AuGa2 (Fm-3m, #225), pressurized to 5 GPa by r2SCAN → intrinsic resistivity at 300 K 9.0 micro-ohm cm; vs experiment: AuGa2 (Fm-3m) at ambient pressure: resistivity = 13 μΩ cm (295 K, quoted from Jan et al.)
B2 TiRu (Pm-3m, #221), biaxial ε_∥ = +3%, (110) plane by r2SCAN → intrinsic resistivity at 300 K 6.3 micro-ohm cm
Al by PBEsol → intrinsic resistivity at 300 K 2.4 micro-ohm cm; vs experiment: resistivity = 2.82 μΩ cm (bulk)
TiTaW2 (Cmm2, #35) by PBEsol → intrinsic resistivity at 300 K 26.0 micro-ohm cm
ZrWAl6 (P4/mmm, #123) by PBEsol → intrinsic resistivity at 300 K 53.4 micro-ohm cm
Ir2NbGa (I4/mmm, #139) by r2SCAN → intrinsic resistivity at 300 K 31.8 micro-ohm cm
Ru3Rh (P-6m2, #187) by r2SCAN → intrinsic resistivity at 300 K 8.9 micro-ohm cm
ScIrSi3 (I4mm, #107) by r2SCAN → intrinsic resistivity at 300 K 36.0 micro-ohm cm